Q: What does HSE give for TbErI6 [C2] (remark: 4f levels left out)?
A: The computed E_gap is 3.55 eV.

Task: estimate the r2SCAN+rVV10 result for amorphous Ge24Te57Se19 (remark: a learned potential made the glass).
Answer: volumetric mass density 5.131 g/cm^3, E 19.430 GPa, mean coordination 2.533, avg. bond length 2.603 Å and formation energy -0.003 eV per atom

Task: estimate the r2SCAN+rVV10 result for RbLiTcBr6 [P-31c].
Answer: maximum sphere-projected spin moment 2.19 μB

Task: estimate the r2SCAN with spin–orbit coupling result for Nb2O2(Se2O5)(SeO3)2 [Pc].
Answer: valence-band spin splitting 0.00 meV, conduction-band spin splitting 6 meV and coefficient α of the linear-in-k spin splitting in the conduction band 0.07 eV Å

Task: estimate the r²SCAN result for CrB2 [P63/mmc].
Answer: orbital-resolved DOS at E_F for Cr 3d (eV⁻¹ per Cr atom) 0.79 and orbital-resolved DOS at E_F for B 2p (eV⁻¹ per B atom) 0.039

Task: estimate the HSE result for Ba3PdBi2 [Pnma].
Answer: computed E_g (direct) 0.64 eV, computed fundamental gap including spin–orbit effects 0.42 eV and computed smallest direct gap including spin–orbit coupling (SOC) 0.42 eV

Task: estimate the GGA-PBEsol result for Mg5PdIn [P4/mmm].
Answer: density of states N(E) averaged over approximately E_F ± 0.4 eV 0.352 states/eV per atom

Q: What does r²SCAN give for RuRh3Ga4 [P4/mmm]?
A: The Drude plasma frequency is 4.88 eV, the Fermi-surface rms average of v_F is 7.47 ×10⁵ m/s, the resistivity–mean free path product (ρλ) is 18.9 ×10⁻¹⁶ Ω m², the plasma frequency along the direction where it is lowest is 4.87 eV, the largest principal value of ω_p is 4.89 eV and the figure of merit ρλ along the optimal transport axis is 17.5 ×10⁻¹⁶ Ω m².

Task: estimate the r2SCAN+rVV10 result for NaLi4I5 [I4/mmm].
Answer: energy above the hull (EAH) 11 meV per atom, cohesive energy per atom 2.86 eV per atom, ρ_calc 4.08 g/cm^3 and formation energy with SOC -1.361 eV per atom

Q: What does r²SCAN give for TaMnAu6 [C2/m]?
A: The density of states N(E) averaged over approximately E_F ± 0.2 eV is 0.399 states/eV per atom, the near-E_F spin polarization is -12.92 %, the Hill shear modulus is 38.95 GPa, the Hill-averaged Young's modulus is 108.3 GPa, the highest spin moment of any atom is 4.417 μB and the ν_VRH is 0.390.

Q: What does r²SCAN give for PrNiGe [Pnma]?
A: The DOS(E_F) is 0.90 per eV per atom.

Q: What does r2SCAN+rVV10 give for CaAu2SnSe4 [I222]?
A: The effective mass of electrons along the crystallographic a axis is 0.31 m₀, the m_e*[010] is 0.38 m₀ and the electron effective mass along the c axis is 1.4 m₀.

Q: What does r2SCAN+rVV10 give for C11H11IN4O [P-1]?
A: The electron effective mass m* is 9.60 m₀.

Q: What does PET-OMat-S (machine-learned potential) give for post-perovskite iron(III) oxide [Cmcm] (biaxially strained by -2.4% in the (010) plane)?
A: The cell volume per atom is 9.6 Å3/atom.
In the lab, unstrained Fe2O3 (R-3c) shows a volume of 10.09 Å³/atom (diffraction).

Q: What does r²SCAN give for Sr2Zn7Si [P-4m2]?
A: The width of the energy range where the principal components of Re ε differ in sign is 0.00 eV and the average interband ε₂ between 800 and 2500 nm is 35.

Task: estimate the GGA-PBEsol result for Au6SnSb [Fm-3m].
Answer: cell volume per atom 18.7 Å3/atom

Task: estimate the r²SCAN result for a (20-1)-oriented Ca2Sc5O9 surface [C2/m].
Answer: work function 3.30 eV

Task: estimate the HSE result for Ba4AuAsI2 [P2/m].
Answer: maximum absolute local magnetic moment on Au (atomic-sphere integration) 0.14 μB and maximum absolute local magnetic moment on Ba (atomic-sphere integration) 0.11 μB

Q: What does PET-OMAD-S (machine-learned potential) give for SrPbBr4 [P4/mmm]?
A: The enthalpy of formation is -1.64 eV per atom.

Q: What does r²SCAN give for Sc4TiRh5 [P4/mmm]?
A: The position of the reflectivity dip is 480 nm and the reflectance at the dip is 35 %.

Task: estimate the r2SCAN+rVV10 result for Cd2PoSe [P-4m2].
Answer: energy spacing of the two uppermost valence bands 0.00 eV

Q: What does PBEsol+DMFT at 600 K with a fixed double counting give for Co9Si4B2 [I-42m]?
A: The magnetic-ion character at the poorer band edge in DMFT, set to 0 if gapless or if a wide band determines the gap is 0.00 % and the mean long-time local moment on cobalt in dynamical mean-field theory is 0.24 μB.

Task: estimate the r2SCAN with spin–orbit coupling result for electrons in pseudocubic Si3P4 [P-43m] (remark: The undoped crystal's own electrons and holes change the coefficient by 10 μV/K or more up to 10¹⁸ per cm³ at 600 K and up to 10¹⁹ at 900 K, and the second set's often at heavier doping and lower temperature too. Those values hang on the gap, and on giving electrons and holes the same relaxation time. r2SCAN usually makes a gap too narrow. HSE06 gives these bands a gap of 1.02 eV).
Answer: thermoelectric power at 300 K and a carrier density of 1e+18 cm⁻³ -494 μV/K, thermoelectric power at 300 K and a carrier density of 1e+19 cm⁻³ -298 μV/K, thermoelectric power at 300 K and a carrier density of 1e+20 cm⁻³ -123 μV/K and thermoelectric power at 300 K and a carrier density of 1e+21 cm⁻³ -36 μV/K

Task: estimate the G0W0 with spin-orbit coupling result for 3R-molybdenum disulphide.
Answer: computed E_gap 1.37 eV

Task: estimate the r²SCAN result for Pd5AuTe [P4/mmm].
Answer: enthalpy of formation -0.20 eV per atom

Q: What does r2SCAN with spin–orbit coupling give for SrCaZnSbAs [Cmc2_1] (remark: The undoped crystal's own electrons and holes change the coefficient by 10 μV/K or more up to 10¹⁸ per cm³ at 900 K, and the second set's often at heavier doping and lower temperature too. Those values hang on the gap, and on giving electrons and holes the same relaxation time. r2SCAN usually makes a gap too narrow. HSE06 gives these bands a gap of 0.83 eV)?
A: The n_i(300 K) is 2.8e+13 per cm³, the n_i(600 K) is 4.2e+16 per cm³ and the n_i(900 K) is 6.7e+17 per cm³.

Task: estimate the r2SCAN with spin–orbit coupling result for electrons in Sr3Ti2O5F4 [I4/mmm].
Answer: thermoelectric power at 300 K and a carrier density of 1e+18 cm⁻³ -499 μV/K, thermoelectric power at 300 K and a carrier density of 1e+19 cm⁻³ -302 μV/K, thermoelectric power at 300 K and a carrier density of 1e+20 cm⁻³ -127 μV/K and thermoelectric power at 300 K and a carrier density of 1e+21 cm⁻³ -103 μV/K

Q: What does r²SCAN give for Mg2NbPt3Sb3 [Cc]?
A: The electron mass 7° off the a-axis is 0.44 m₀, the m_e*[010] is 0.80 m₀ and the electron mass 7° off the ab-plane normal is 0.93 m₀.

Q: What does r2SCAN+rVV10 give for a R-3m PtCoO2(0001)/C2/m In2Ge2O7(110) stack, lattice match 2 (remark: this method failed a lab check: work of separation)?
A: The W_sep is 2.95 J m-2.

Q: What does r2SCAN+rVV10 give for orthorhombic palladium diselenide [Pbca]?
A: The sliding barrier ΔE_slide is 8.49 meV/Å² and the barrier height for layer gliding (at the higher-barrier gap where there are two) is 8.49 meV/Å².

Q: What does r2SCAN+U give for Sr3Ni2PuO9 [P-3m1]?
A: The computed band gap E_g of the nonmetallic spin channel is 1.84 eV.

Q: What does r2SCAN with HSE06 band edges give for Al on Hg's site in defect chalcopyrite HgAl2Se4 [I-4] (in the growth that favours it most) (remark: further charges may be stable)?
A: The defect formation energy at the valence band maximum (q = +1) is -1.51 eV.